Experiment gives As2Se3 (phase not stated) a smallest direct gap of 2.0 eV (single crystal, 300 K, optical absorption). With LDA, we obtain for As2Se3 (C2/m) a calculated minimum direct band gap of 0.585 eV.
With PET-OMat-S (machine-learned potential), we obtain for tetragonal CuRu2Ti (#123) an elastic modulus C44 of 128.6 GPa, a Poisson's ratio (Voigt–Reuss–Hill average) of 0.320, an isotropic aggregate VP of 5.766 km/s, a vt (polycrystal) of 2.964 km/s and a ΘD (elastic) of 413.2 K.
With HSE06, we obtain for triclinic Be4Cl3F5 (#1) a calculated Eg (direct) of 8.08 eV.
Calculations on a H interstitial (H(i)) in orthorhombic CuDyS2 (#62) with r2SCAN, against HSE06's band edges (remark: 4f levels left out) yield an ionisation energy of the defect's deepest level with respect to the closer band edge of 1.03 eV, a donor level below the CBM of 1.03 eV and an acceptor level of interstitial hydrogen above the valence-band maximum of 1.55 eV.
Calculations on TiNb2CN2 (P-3m1) with r2SCAN yield a volume per atom of 11 Å3/atom.
Calculations on monoclinic B5Nd2Os3 (#5) with r2SCAN yield a heat of formation of -0.3 eV/atom.
Calculations on SbIO6 (R-3) with r2SCAN yield a heat of formation of -0.7 eV/atom.
In the lab, Cu2O (Pn-3m) shows a highest zone-centre phonon of 605 cm⁻¹ (cuprite, single crystal, infrared reflectance with Kramers-Kronig transformation). With PBE+D3, we obtain for cuprite (Cu2O) (remark: without LO-TO splitting) a highest phonon wavenumber at q = 0 (without LO–TO splitting) of 646 cm^-1.
Calculations on TlInS2 (I4/mcm) with PET-OMat-S (machine-learned potential) yield an energy difference ΔE with respect to the R-3m phase of 0.10 meV per atom.
With B3PW91, we obtain for Cd3HgS3Se (Pm) (+3% uniaxial strain along [001]) a calculated minimum direct band gap of 1.514 eV.
With GW (G0W0 from PBEsol), we obtain for trigonal Al2AsGaP2 (#156) (under biaxial strain of +2% in the (0001) plane) a calculated band-gap energy of 1.9 eV.
With HSEsol, we obtain for orthorhombic SSe2Sn4Te (#25) ((001) in-plane biaxial strain of +2%, no out-of-plane cell relaxation) (remark: doubtful: the step to a band edge, which was taken from another method's bands, may not hold here) a calculated band-gap energy of 0.0 eV.
Calculations on ZnSiN2 (R-3m) (-0.8% biaxial strain in the (0001) plane) with mBJ yield a me* of 0.47 mₑ.
When AgLi (Pm-3m) is measured, the volume is 15.90 Å³/atom (diffraction). With PBEsol, we obtain for tetragonal AgLi (#129) (4/4 superlattice) a volume per atom of 17 Å3/atom.
With HSE06+D3, we obtain for NaZnSb (Pnma) a calculated band-gap energy of 0.8 eV.
Calculations on trigonal AlBN2 (#156) (under biaxial strain of -1.2% in the (10-10) plane) with PBEsol yield an isotropic aggregate VP of 11.60 km/s, a vt (polycrystal) of 6.456 km/s and a ΘD (elastic) of 1066 K.
Calculations on a neutral In vacancy in InAlB2P4 (R3m) (32-atom cell) with LDA yield a D(E) averaged from about 0.4 eV below to about 0.4 eV above EF of 0.150 states/eV per atom.
Calculations on monoclinic As2LiO7Sc (#5) with PET-OMAD-S (machine-learned potential) yield a volume per atom of 13 Å3/atom.
With r2SCAN, we obtain for Sr5TlAl5 (P-6m2) a density of 4.02 g/cm³, a formation energy with respect to competing phases of -8 meV per atom, an atomization energy per atom of 2.97 eV/atom and an electronic density of states at the Fermi level N(EF) of 0.58 per eV per atom.
Calculations on monoclinic Bi2NaSb2Sc (#6) with PET-OMat-S (machine-learned potential) yield a heat of formation of -0.3 eV/atom.
Calculations on tetragonal Al2As2GaP (#119) with PBE yield a me* of 0.12 mₑ.
Calculations on hexagonal HLi3Se (#194) with r2SCAN+rVV10 yield a volume per atom of 12 Å3/atom.
Calculations on orthorhombic CsRbS3 (#36) with r2SCAN+rVV10 yield a calculated band-gap energy of 1.7 eV.
Calculations on LaPtSi (P-6m2) with r2SCAN yield a net magnetic moment μ of 0.0 μB per atom.